Calculated properties

Ba-I (biaxially strained by +1.5% in the (001) plane) was studied in mBEEF, where its mean atomic volume equals 68 A^3/atom. Experiment gives unstrained Ba (Im-3m) a volume of 63.44 Å³/atom (300 K, diffraction).
Within r2SCAN, CsClO2 (Cmcm) is found to have a valence-band separation Ev1 − Ev2 of 0.06 eV.
CaNi6InN2 (Fm-3m, no. 225) was studied in r2SCAN, where its shear modulus equals 54 GPa and its Young's modulus of elasticity equals 148 GPa.
Al5P3S3 (Pmm2, no. 25) was studied in r²SCAN shifted to the HSE06 gap, where its long-wavelength limit of the optical refractive index n∞ equals 2.41, its optical dielectric constant equals 5.79, its index of refraction n for 589 nm light equals 2.52, its long-wavelength Δn equals 0.009, its optical anisotropy Δn (589 nm) equals 0.011 and its absorption threshold for vertical transitions at α = 1 μm⁻¹ equals 3.97 eV.